DFT results

| crystal | space group | system | functional | formation energy [eV/atom] | measured |
|---|---|---|---|---|---|
| ordered Mg0.75Cd0.25 | Fm-3m, No. 225 | - | HSE06 hybrid DFT | -0.03 | CdMg3 (P63/mmc): formation enthalpy -22.6 kJ/mol (298 K) |
| SrGa2S4 | Fddd, No. 70 | - | revPBE+D3 | -1.26 | - |
| Ba2SbSiAs | P21/m | - | r2SCAN meta-GGA | -0.93 | - |
| Zr4GaC2S | P-6m2, No. 187 | - | DFT (PBEsol) | -1.16 | - |
| Cs5CuO2Te | P4/mmm, No. 123 | - | DFT (PBEsol) | -1.08 | - |
| C14H15NO2 | P2_1, No. 4 | - | r2SCAN+rVV10 | -0.16 | - |
| ordered Cs1.5Na0.5CO3 | P-3m1, No. 164 | - | r2SCAN meta-GGA | -1.84 | - |
| Ag2Bi2WO7 | Cc, No. 9 | - | optB86b-vdW | -1.37 | - |
| C4H32N2O20P4Zn | P-1, No. 2 | - | r2SCAN+rVV10 | -1.10 | - |
| CoAl2BO6 | Pnma | no spin | r2SCAN+U | -2.62 | - |
| Sr3GeTe4 | Pmn21 | - | r2SCAN+rVV10 | -1.49 | - |
| YAlSe3 | Pm, No. 6 | - | r2SCAN+rVV10 | -1.53 | - |
| Tm2O2S | P-3m1, No. 164 | - | r2SCAN meta-GGA | -3.61 | - |
| AlTiN | P4/nmm, No. 129 | - | r2SCAN meta-GGA | -1.11 | - |
| Ag2YGaSe4 | I-4, No. 82 | - | WC | -0.69 | - |
| ScCoGa5 | P4/mmm, No. 123 | - | BEEF-vdW | -0.42 | - |
| SiO2 | P-1 | - | r2SCAN meta-GGA | -3.00 | SiO2 (chalcedony, P3121): formation enthalpy -909.11 kJ/mol (298.15 K) |
| Ba2Sb2O7 | C2/m, No. 12 | - | DFT-LDA | -2.08 | - |
| Sr2Sb | P4/nmm, No. 129 | - | r2SCAN+rVV10 | -1.02 | - |
| SrAg2SnSeS3 | P1, No. 1 | - | r2SCAN+rVV10 | -0.85 | - |
| Lu2Mo3Si4 | Pnma, No. 62 | - | r2SCAN meta-GGA | -0.72 | - |
| SrTe3 | P-421m | - | HSE06 hybrid DFT | -0.90 | - |
| YScAu4 | C2/m, No. 12 | - | r2SCAN meta-GGA | -0.90 | - |
| LaYScTe3 | P2_1/m, No. 11 | - | r2SCAN+rVV10 | -1.50 | - |
| Ni5Pt2 | C2/c, No. 15 | - | r2SCAN meta-GGA | -0.04 | - |
| Sc5AuIn4 | P4/mmm | - | r2SCAN meta-GGA | -0.60 | - |
| HfRhAl | P-62m, No. 189 | - | r2SCAN meta-GGA | -0.90 | - |
| MgAgInSe3 | Cm, No. 8 | - | HSE06 hybrid DFT | -0.83 | - |
| Li2WF6 | P42/mnm | - | r2SCAN+U | -2.96 | - |
| wolframite-type NiWO4 | - | - | r2SCAN+U | -1.94 | formation enthalpy -1127 kJ/mol |
| ordered FrBr0.8Cl0.2 | Immm, No. 71 | - | r2SCAN+rVV10 | -1.99 | - |
| Y3In2Al2 | C2/m, No. 12 | - | r2SCAN meta-GGA | -0.53 | - |